DFT results

HSE06 run on triclinic K₂InBiI₅Br (No. 1) finished: volume = 47 Å³ per atom
HSE03+SOC run on hexagonal FrLaO₂ (No. 194) finished: volume = 22 Å³ per atom
r2SCAN run on trigonal CsHgAlF₆ (No. 149) finished: volume = 19 Å³ per atom
r²SCAN+rVV10 run on Tl4SnTe3 (I4/mcm) finished: volume = 32 Å³ per atom; vs measured: volume 31.84 Å³/atom (diffraction)
r2SCAN run on monoclinic Ti₅VC₄ (No. 12) finished: volume = 12 Å³ per atom
optB88-vdW run on monoclinic Rb₄TeSeS₄ (No. 8) finished: volume = 32 Å³ per atom
r2SCAN run on CrMn2Rh9 (P4/mmm) finished: volume = 14 Å³ per atom
r2SCAN run on antiperovskite Ni₃CdN finished: volume = 11 Å³ per atom; vs measured: volume 11.40 Å³/atom (diffraction)